Computed values

tetragonal iridium disulphide (IrS<sub>2</sub>) (P4<sub>2</sub>/mnm)
functional: SCAN
V/N: 17.2 Å3/atom
measured: IrS2 (Pnma): volume 16.54 Å³/atom (diffraction)

hexagonal thorium diboride (ThB<sub>2</sub>) (P6/mmm)
functional: DFT (r2SCAN)
ρ<sub>ph</sub>(300 K) along the best-conducting direction (r2SCAN): 12.66 uOhm cm
r2SCAN electrical resistivity anisotropy ratio (max/min): 1.16
phonon-limited resistivity at 77 K from the Ziman formula (r2SCAN): 1.42 uOhm cm
phonon-limited (1/ρ)(dρ/dT) at T = 300 K from r2SCAN: 0.461 % per K
Drude relaxation time at 300 K (r2SCAN): 17.4 fs
unscreened plasma frequency ω<sub>p</sub> from the r²SCAN functional: 4.49 eV

rhombohedral Mo<sub>2</sub>CuBe<sub>3</sub> (R-3m)
functional: DFT (r2SCAN)
Allen-Dynes logarithmic average frequency ω<sub>ln</sub> calculated with the r2SCAN functional: 34.8 meV
λ<sub>L</sub> (clean limit, r2SCAN): 48 nm
clean-limit coherence length (r2SCAN): 765 nm
r2SCAN product λ⟨ω²⟩ of EPC constant and mean square phonon frequency: 744 meV²

silver subfluoride (Ag<sub>2</sub>F)
functional: PET-OMAD-S (machine-learned potential)
B<sub>0</sub>: 102 GPa

rhombohedral zinc tin trioxide (ZnSnO<sub>3</sub>) (R32)
functional: DFT (PBEsol)
calculated lowest direct band-gap energy E<sub>dir</sub>: 1.198 eV
measured: ZnSnO3 (R-3): band gap 3.7 eV (powder, optical absorption)

AlBPSb (P3m1)
functional: HSE06@PBE
calculated band gap: 1.24 eV

orthorhombic NiSi<sub>2</sub>P<sub>3</sub> (Cmc2<sub>1</sub>)
functional: DFT (r2SCAN)
crystallographic density D<sub>x</sub>: 3.34 g/cm^3
energy above the convex hull of competing phases: 52 meV per atom
atomization energy per atom: 4.29 eV/atom
D(E<sub>F</sub>): 0.41 per eV per atom

monoclinic KCr<sub>3</sub>SiO<sub>8</sub> (Cm)
functional: DFT (PBEsol)
formation energy: -2.19 eV/atom

rock-salt yttrium monoselenide
functional: DFT (r2SCAN)
V/N: 23.9 Å3/atom
measured: volume 23.76 Å³/atom (diffraction)

tetragonal TaWGe<sub>4</sub> (P4/mmm), on the lattice of TaWSi4
functional: DFT (r2SCAN)
(ρλ)_c: 49.66 10⁻¹⁶ Ω m²

rock-salt rubidium iodide, at 2 GPa
functional: DFT-LDA
B<sub>0</sub>: 24 GPa
measured: RbI (rocksalt, Fm-3m) at ambient pressure: bulk modulus 10.6 GPa (293 K)

monoclinic triiron tetraoxide (Fe<sub>3</sub>O<sub>4</sub>) (Cm)
functional: r2SCAN+U
maximum local moment m<sub>max</sub>: 3.93 μB
magnetization: 0.62 T
measured: Fe3O4 (Fd-3m): ordered moment 3.7 μB (powder, for Fe, 298 K, B (octahedral) site, room temperature uncertain), saturation magnetisation 0.603 T (bulk value)

orthorhombic LiZn<sub>2</sub>Al (Pmmn)
functional: DFT (r2SCAN)
formation energy: -0.16 eV/atom

galenobismutite (PbBi<sub>2</sub>S<sub>4</sub>)
functional: r2SCAN+rVV10
crystallographic density D<sub>x</sub>: 7.15 g/cm^3
energy above the convex hull of competing phases: -3 meV per atom
atomization energy per atom: 3.45 eV/atom
measured: density 7.12 g/cm³ (galenobismutite, from X-ray cell)

Sm2RhZn (Fm-3m)
functional: DFT (PBE)
V/N: 22.7 Å3/atom

Pb2MnVO6 (P21/m)
functional: DFT (PBEsol)
crystallographic density D<sub>x</sub>: 6.95 g/cm^3